elpasolite-type K2LiFeF6 in Fm-3m by PBEsol, at 300 K with vibrations -> mean atomic volume at T = 300 K from the PBEsol functional with lattice vibrations 13.30 Å³ per atom
aluminium by PBEsol, at 300 K with vibrations -> mean atomic volume at T = 300 K from the PBEsol functional with lattice vibrations 16.53 Å³ per atom; vs experiment: volume = 16.60 Å³/atom (diffraction)